Simulation summary

Crystal	Symmetry	Method	Remark	Result	measured
LiLuO$_{2}$	R-3m, #166	r²SCAN	-	computed direct gap E$_{g}$^dir 5.17 eV	-
Li$_{2}$Ag$_{4}$Te$_{3}$	P-3m1, #164	r2SCAN+D4	-	computed direct gap E$_{g}$^dir 0.22 eV	-
AgHg$_{2}$BS$_{4}$	Pmn2$_{1}$, #31	r²SCAN	-	computed direct gap E$_{g}$^dir 0.99 eV; computed band-gap energy (incl. SOC) 0.97 eV	-
Na$_{2}$AuH$_{5}$	I4mm, #107	HSE06	-	computed direct gap E$_{g}$^dir 2.75 eV; computed band-gap energy (incl. SOC) 1.72 eV; computed E$_{g}$^dir (with SOC) 2.76 eV	-
ZnO	Pm-3n	r²SCAN	-	computed direct gap E$_{g}$^dir 1.38 eV	ZnO (P63mc): band gap = 3.37 eV (300 K)
SrCaSn	Pnma, #62	GW (G0W0 from r2SCAN)	-	computed direct gap E$_{g}$^dir 0.84 eV; QP renormalization factor Z$_{VBM}$ 0.73; renormalisation factor Z at the conduction-band minimum 0.74; computed band-gap energy (incl. SOC) 0.80 eV; computed E$_{g}$^dir (with SOC) 0.80 eV	-
2H-silver gallium oxide	P6$_{3}$/mmc, #194	GW (G0W0 from r2SCAN)	-	computed direct gap E$_{g}$^dir 3.62 eV; QP renormalization factor Z$_{VBM}$ 0.76; renormalisation factor Z at the conduction-band minimum 0.80; computed band-gap energy (incl. SOC) 2.21 eV; computed E$_{g}$^dir (with SOC) 3.58 eV	AgGaO2 (α, delafossite, R-3m): band gap = 2.38 eV; AgGaO2 (Pna21): band gap = 2.19 eV (powder)
Ag$_{2}$TaV$_{2}$S$_{6}$	P-1, #2	HSE06	-	computed direct gap E$_{g}$^dir 1.22 eV; computed band-gap energy (incl. SOC) 1.09 eV	-
scheelite-type lead molybdate	-	HSE06	-	computed direct gap E$_{g}$^dir 4.12 eV	-
KFe$_{3}$(CO$_{3}$)$_{4}$	C2, #5	HSE06	-	computed direct gap E$_{g}$^dir 1.06 eV	-
strontium zirconium selenide	Pnma, #62	GW (G0W0 from r2SCAN)	-	computed direct gap E$_{g}$^dir 1.07 eV; QP renormalization factor Z$_{VBM}$ 0.76; renormalisation factor Z at the conduction-band minimum 0.76; computed band-gap energy (incl. SOC) 1.03 eV; computed E$_{g}$^dir (with SOC) 1.03 eV	-
Sr$_{2}$NbN$_{3}$	Cmc2$_{1}$, #36	HSE06	-	computed direct gap E$_{g}$^dir 3.55 eV; computed band-gap energy (incl. SOC) 3.41 eV	-
RhSeCl	P3m1, #156	HSE06	-	computed direct gap E$_{g}$^dir 2.50 eV; computed band-gap energy (incl. SOC) 2.15 eV	RhSeCl (P63mc): band gap = 1.4 eV (powder, 295 K, transmission EELS onset)
Er5Rh2O12	C2/m	HSE06	4f levels left out	computed direct gap E$_{g}$^dir 0.85 eV	-
NiFeV$_{4}$O$_{12}$	C2, #5	HSE06	-	computed direct gap E$_{g}$^dir 1.82 eV	-
C$_{8}$H$_{12}$F$_{6}$N$_{4}$O$_{6}$S$_{2}$Zn	P-1, #2	HSE06	-	computed direct gap E$_{g}$^dir 6.24 eV; computed band-gap energy (incl. SOC) 6.24 eV	-